[DFT-r2SCAN] Ga₈RuU₂ (P4/mmm, No. 123): total magnetic moment per atom = 0.00 μB per atom
[DFT-HSE06] In₁₅Y₁₅CaSiO₄₈ (P1, No. 1): total magnetic moment per atom = 0.00 μB per atom
[DFT-r2SCAN] Ni₁₆MgSr₂ (R3m, No. 160): total magnetic moment per atom = 0.45 μB per atom
[BLYP] GdSi (Pnma, No. 62) (remark: in its own antiferromagnetic order): total magnetic moment per atom = 0.00 μB per atom [lab value: saturation moment per atom 3.65 μB (single crystal, in a saturating field, 4.2 K, pulsed-field magnetization up to 40 T)]